Simulation summary

PET-OMAD-S (machine-learned potential) predicts that BeTe [F-43m] (at 2 GPa) has a V/N of 21.4 Å³ per atom. DFT-PBE predicts that AlB2-type YB2 [P6/mmm] has a V/N of 12.1 Å³ per atom. Measurements on YB2 (P6/mmm) find a volume of 12.12 Å³/atom (diffraction). DFT (LDA) gives AgInTe2 chalcopyrite a V/N of 32.0 Å³ per atom. In experiments on it, the volume is 33.02 Å³/atom (diffraction). r2SCAN+rVV10 gives RhPt2Bi2Te2 [No. 160] a V/N of 24.1 Å³ per atom. DFT-r2SCAN predicts that MnPtSb [No. 216] has a V/N of 20.0 Å³ per atom. Experimentally, it has a volume of 19.86 Å³/atom (diffraction). DFT (LDA) gives tetragonal HfH2 a V/N of 8.3 Å³ per atom. As measured, HfH2 (I4/mmm) has a volume of 8.79 Å³/atom (diffraction). r2SCAN+rVV10 predicts that K2B2P2O7 [No. 164] has a V/N of 12.0 Å³ per atom. r2SCAN+rVV10 predicts that rock-salt LuTe has a V/N of 27.1 Å³ per atom. In experiments on it, the volume is 26.48 Å³/atom (diffraction). DFT-PBEsol predicts that LiMgHg5 [No. 123] has a V/N of 21.9 Å³ per atom. r2SCAN+U gives Li4CoSnO6 [No. 5] a V/N of 9.0 Å³ per atom. DFT-HSE06 predicts that La3AlO6 [No. 36] has a V/N of 15.5 Å³ per atom. DFT-PBE predicts that ZnCoMoCl7 [No. 36] has a V/N of 27.7 Å³ per atom. r2SCAN+rVV10 predicts that AgReO2F4 [P-421m] has a V/N of 14.6 Å³ per atom. r2SCAN+U gives CsFe(SeO4)2 [No. 12] a V/N of 18.3 Å³ per atom. MS2 predicts that Zr2N2S [P-3m1] (at 8 GPa) has a V/N of 13.9 Å³ per atom. Experimentally, Zr2N2S (P-3m1) at ambient pressure has a volume of 14.43 Å³/atom (diffraction). r2SCAN+rVV10 predicts that K2Mn2OSe2 [No. 139] has a V/N of 21.1 Å³ per atom. r2SCAN+rVV10 gives Cs2RbInCl6 [P1] a V/N of 34.4 Å³ per atom. DFT-r2SCAN predicts that NdNiGa2 [Cmmm] has a V/N of 18.9 Å³ per atom. When it is measured, the volume is 19.02 Å³/atom (diffraction). DFT-PBEsol gives Rb2LiAlF6 [No. 225] a V/N of 13.1 Å³ per atom. DFT-PBE gives PuS [No. 225] a V/N of 22.3 Å³ per atom. Experiment gives it a volume of 21.14 Å³/atom (diffraction). DFT-PBEsol gives InBPSb [No. 160] (+3% biaxial strain in the (0001) plane) a V/N of 22.5 Å³ per atom. DFT-PBEsol predicts that Ti [P6/mmm] (+0.5% uniaxial strain along [1-100]) has a V/N of 16.5 Å³ per atom. Experiment gives unstrained Ti (P63/mmc) a volume of 17.64 Å³/atom (diffraction). r2SCAN+rVV10 gives Hg2TeBr3 [C2/m] a V/N of 32.1 Å³ per atom. DFT-PBE gives Cs4Pb9 [I4mm] a V/N of 49.7 Å³ per atom. DFT-r2SCAN gives CeFe2B2C [No. 139] a V/N of 11.6 Å³ per atom. MS2 gives ordered Na0.25Li0.75H [No. 221] a V/N of 9.5 Å³ per atom. DFT-r2SCAN gives Ta6Sn2B [No. 189] a V/N of 17.5 Å³ per atom. DFT-r2SCAN predicts that SrGaSiH [No. 156] has a V/N of 18.7 Å³ per atom. In experiments on it, the volume is 19.00 Å³/atom (diffraction). r2SCAN+rVV10 predicts that Ag6V2O7 [R-3] has a V/N of 14.9 Å³ per atom. DFT-r2SCAN gives LiBeSb [No. 186] a V/N of 16.9 Å³ per atom. Experiment gives LiBeSb (P63mc) a volume of 16.78 Å³/atom (diffraction). DFT-r2SCAN predicts that ScBe2CN [No. 156] has a V/N of 8.7 Å³ per atom. DFT-PBEsol gives TaRh [P4/mmm] a V/N of 15.4 Å³ per atom.